- Cs6Li9S2Br13 (P1), well-separated dopants: PBEsol+SOC theoretical largest spacing between adjacent energy levels near the Fermi level 2.810 eV, theoretical energy of the lowest unoccupied state relative to the highest occupied state 0.737 eV
- MgNi4O5(O2)2 (P2/c): r2SCAN+U Ni 3d orbital occupancy per atom 8.1, occupied Ni 3d band centre relative to the VBM -3.59 eV, O 2p orbital occupancy per atom 4.7, occupied O 2p band centre relative to the VBM -4.12 eV
- Au4GaAl (P4/mmm): DFT (r2SCAN) magnitude of C_Q(Al) 1.80 MHz, highest-frequency Al NQR line 0.540 MHz
- C14H16Cu2N8S4 (P-1), 1 GPa: CHGNet 0.3.0+D3(BJ) (machine-learned potential) volume per atom 9.2 Å3/atom [measured: C14H16Cu2N8S4 (P-1) at ambient pressure: volume 11.05 Å³/atom (100 K, diffraction)]
- Yb3AuIn3Ge2 (P-62m): DFT (r2SCAN) reflectance (λ = 450 nm) 56 %, reflectance (λ = 550 nm) 58 %, reflectance (λ = 633 nm) 57 %, reflectance (λ = 650 nm) 57 %
- Ca2CeTaN4 (P2/m): DFT (r2SCAN) Ta–N nearest-neighbor distance 2.12 angstrom, Ce–N nearest-neighbor distance 2.38 angstrom, Ca–N nearest-neighbor distance 2.44 angstrom
- AlNbO4 (I41md): HSE06+BSE E_B of the lowest-lying direct exciton 0.633 eV, n at 589 nm including e–h interaction 2.294
- C4H4I2HgN2 (C2/c), in the C4H4Br2HgN2 lattice: GLLB-SC theoretical bandgap 1.82 eV
- TaRh2Pt (P4/mmm): DFT (r2SCAN) unscreened plasma energy of the conduction electrons 4.71 eV, lowest bare plasma energy over all polarisations 4.55 eV, solar-weighted absorptance of an optically thick sample 41 %, luminous transmittance T_lum for a 10 nm thin film 10 %, energy width ΔE of the hyperbolic window 0.00 eV, avg. Im ε_inter for λ from 800 to 2500 nm 29
- 4H-SnS2, N-for-S substitution, 2b site (1/3, 2/3, 0.38): r2SCAN+rVV10 with HSE06 band edges E_ZPL (hole capture, initial charge -1) 1.37 eV, reorganisation energy λ for hole capture by a centre of charge -1 0.57 eV, mean phonon energy of the q → q + 1 hole-capture transition with q = -1 27 meV, lower limit on the Huang–Rhys factor for hole capture by a center of charge -1 20.6, classical energy barrier for hole capture by multiphonon emission at charge -1 0.29 eV, PL peak position for radiative hole capture by the -1 charge state 0.81 eV
- TiFeCoIn (F-43m): MACE-MPA-0 (machine-learned potential) enthalpy of formation -0.14 eV/atom
- C12H12O4 (C2/m): r2SCAN+D3(BJ) (remark: without LO-TO splitting) highest-frequency Γ mode without LO–TO splitting 3165 cm-1
- Ra4CoRe2O12 (R-3m): r2SCAN+U electron effective mass 2.40 m_e
- Rh3InSnSe2 (R-3m), conduction electrons: HSE06 + spin-orbit coupling Seebeck coefficient at 900 K and a carrier concentration of 1e+18 cm⁻³ -20 μV/K, Seebeck coefficient at 900 K and a carrier concentration of 1e+19 cm⁻³ -20 μV/K, Seebeck coefficient at 900 K and a carrier concentration of 1e+20 cm⁻³ -26 μV/K, Seebeck coefficient at 900 K and a carrier concentration of 1e+21 cm⁻³ -56 μV/K
- LuNiGa (Pnma): DFT (r2SCAN) enthalpy of formation -0.67 eV/atom
- V3C2N (Immm), (001) in-plane biaxial strain of +1%: GFN1-xTB (tight binding) E_strain 2.689 meV/atom, average in-plane normal stress (+ tensile, − compressive) 3.591 GPa
- Mg4Rh (Pbam): DFT (r2SCAN) ε″ (interband, 3 eV) 10, ε″ (interband, 5 eV) 2.9
- USbN (P4/nmm): DFT (r2SCAN) total magnetic moment per atom 0.00 μB per atom
- EuNi2Si2 (I4/mmm): DFT (r2SCAN) reflectance (λ = 450 nm) 34 %, reflectance (λ = 550 nm) 40 %, reflectance (λ = 633 nm) 48 %, reflectance (λ = 650 nm) 51 %
- CaV2O6 (C2/m): DFT (r2SCAN) enthalpy of formation -2.81 eV/atom [measured: formation enthalpy -2329.3 kJ/mol (single crystal, 298 K)]
- Ta5Ga2Si (I4/mcm), partner: MgO(001): r2SCAN+rVV10 work of adhesion W_ad on MgO(001) (r2SCAN+rVV10) 1.11 J/m2
- GaS2 (C222): r2SCAN+rVV10 volume per atom 23.4 Å3/atom
- AgAlSi3O8 (P-1), at a temperature of 300 K: DFT (r2SCAN) cubic anharmonicity of the forces at classical thermal amplitudes as a percentage of the harmonic term 14
- Mg4RhCu (I422), +6.75% shear strain between [110] and [001]: PET-OMat-S (machine-learned potential) lowest zone-center optical phonon frequency (negative if imaginary) 108.0 cm-1